{"formula": "orthorhombic AlInSbBi", "sg": "Pmm2, no. 25", "xc": "r²SCAN", "maximum zone-centre vibrational frequency of the computational cell [cm-1]": 296.0, "In2SbBi–Al2SbBi mixing energy (P-4m2 endmembers as reference) [meV atom⁻¹]": 10.46}
{"formula": "orthorhombic IrW3O8", "sg": "Immm, no. 71", "xc": "GGA-PBEsol", "remark": "doubtful: the cells may differ in a second way, such as a distortion that only some of them made, so their differences needn't come from the stated change", "maximum zone-centre vibrational frequency of the computational cell [cm-1]": 872.9}
{"formula": "monoclinic RbFeSe2", "sg": "C2/c, no. 15", "case": "-0.8% (010) biaxial strain", "xc": "HSE", "maximum zone-centre vibrational frequency of the computational cell [cm-1]": 306.7, "highest spin magnetic moment among all atomic sites [μ_B]": 3.725, "strain energy per atom [meV atom⁻¹]": 0.531, "mean in-plane normal stress in the tension-positive convention [GPa]": -0.341, "measured": "unstrained RbFeSe2 (C2/c): ordered moment = 2.66 μB (for Fe, moment perpendicular to chain)"}
{"formula": "BaAlBSnO6", "sg": "R3", "xc": "MACE-MPA-0 (machine-learned potential)", "maximum zone-centre vibrational frequency of the computational cell [cm-1]": 1060}
{"formula": "orthorhombic CaCoOS", "sg": "Cmc21, no. 36", "case": "applied [010]–[100] shear of +3%", "xc": "r²SCAN", "maximum zone-centre vibrational frequency of the computational cell [cm-1]": 646.1, "highest spin magnetic moment among all atomic sites [μ_B]": 2.253, "strain energy per atom [meV atom⁻¹]": 1.834, "shear component of the stress tensor [GPa]": 1.178, "measured": "unstrained CaCoOS (P63mc): ordered moment = 2.72 μB (for Co, 8 K, neutron powder diffraction)"}
{"formula": "cubic Mg3CdS4", "sg": "P-43m, no. 215", "xc": "r²SCAN", "maximum zone-centre vibrational frequency of the computational cell [cm-1]": 339.9, "MgS–CdS mixing energy (F-43m endmembers as reference) [meV atom⁻¹]": -0.124}
{"formula": "monoclinic Cs3La2ScS6", "sg": "Cm, no. 8", "xc": "r²SCAN", "maximum zone-centre vibrational frequency of the computational cell [cm-1]": 262.0, "CsScS2–CsLaS2 mixing energy (R3m endmembers as reference) [meV atom⁻¹]": 22.40}
{"formula": "monoclinic Y6Al5InO18", "sg": "Cm, no. 8", "xc": "MACE-MPA-0 (machine-learned potential)", "maximum zone-centre vibrational frequency of the computational cell [cm-1]": 783.0, "YInO3–YAlO3 mixing energy (P63cm endmembers as reference) [meV atom⁻¹]": -0.603}
{"formula": "rhombohedral SrZrN2", "sg": "R-3m, no. 166", "xc": "PET-OMat-S (machine-learned potential)", "maximum zone-centre vibrational frequency of the computational cell [cm-1]": 572.7}
{"formula": "tetragonal CuAg2InTiSe4", "sg": "P-42m, no. 111", "xc": "GGA-PBEsol", "maximum zone-centre vibrational frequency of the computational cell [cm-1]": 326.1}
{"formula": "orthorhombic Cs4KClI4", "sg": "Immm, no. 71", "xc": "HSE", "maximum zone-centre vibrational frequency of the computational cell [cm-1]": 123.0}
{"formula": "trigonal CaZnTe2", "sg": "P-31m, no. 162", "xc": "HSE12", "maximum zone-centre vibrational frequency of the computational cell [cm-1]": 233.6}
{"formula": "cubic Ba3MgGe2", "sg": "Pn-3m, no. 224", "xc": "PET-OMAD-S (machine-learned potential)", "maximum zone-centre vibrational frequency of the computational cell [cm-1]": 137.4}
{"formula": "orthorhombic K2OsO2Br2Cl2", "sg": "Fmmm, no. 69", "xc": "LDA", "maximum zone-centre vibrational frequency of the computational cell [cm-1]": 939.5}
{"formula": "tetragonal FeTaO4", "sg": "I-4m2, no. 119", "case": "-1.2% (001) biaxial strain", "xc": "GGA-PBEsol", "maximum zone-centre vibrational frequency of the computational cell [cm-1]": 958.2, "strain energy per atom [meV atom⁻¹]": 3.346, "mean in-plane normal stress in the tension-positive convention [GPa]": -3.654}
{"formula": "orthorhombic Cu2SiSe3", "sg": "Imm2, no. 44", "xc": "PET-OMat-S (machine-learned potential)", "maximum zone-centre vibrational frequency of the computational cell [cm-1]": 409.5}
{"formula": "CdZnAl3InO8", "sg": "Cm", "xc": "HSE", "maximum zone-centre vibrational frequency of the computational cell [cm-1]": 788.4, "CdZnIn4O8–CdZnAl4O8 mixing energy (R3m endmembers as reference) [meV atom⁻¹]": 56.97}
{"formula": "ZnCd3Sb8", "sg": "P1", "xc": "GGA-PBEsol", "maximum zone-centre vibrational frequency of the computational cell [cm-1]": 195.2, "ZnSb2–CdSb2 mixing energy (Pna21 endmembers as reference) [meV atom⁻¹]": 4.661}
{"formula": "tetragonal Ag2ScInS4", "sg": "I-4, no. 82", "xc": "HSE", "maximum zone-centre vibrational frequency of the computational cell [cm-1]": 348.1, "AgInS2–AgScS2 mixing energy (I-42d endmembers as reference) [meV atom⁻¹]": 5.673}
{"formula": "monoclinic Mg2Zn4SSe2Te3", "sg": "Pm, no. 6", "xc": "r²SCAN", "maximum zone-centre vibrational frequency of the computational cell [cm-1]": 336.1, "Zn6SSe2Te3–Mg6SSe2Te3 mixing energy (Pm endmembers as reference) [meV atom⁻¹]": 17.18}
{"formula": "tetragonal SrCaRh2O2", "sg": "P-4m2, no. 115", "case": "SL with (m, n) = (1, 1)", "xc": "SevenNet-l3i5 (machine-learned potential)", "maximum zone-centre vibrational frequency of the computational cell [cm-1]": 646.2}
{"formula": "LaYW2N6", "sg": "Amm2", "xc": "r²SCAN", "maximum zone-centre vibrational frequency of the computational cell [cm-1]": 972.3, "YWN3–LaWN3 mixing energy (Cmcm endmembers as reference) [meV atom⁻¹]": 18.60}
{"formula": "VH4O2Br2", "sg": "C2/m", "xc": "SevenNet-0 (machine-learned potential)", "remark": "not the ground state; doubtful: it relaxed to a cell whose proportions differ from the given one's by over 8%", "maximum zone-centre vibrational frequency of the computational cell [cm-1]": 3430}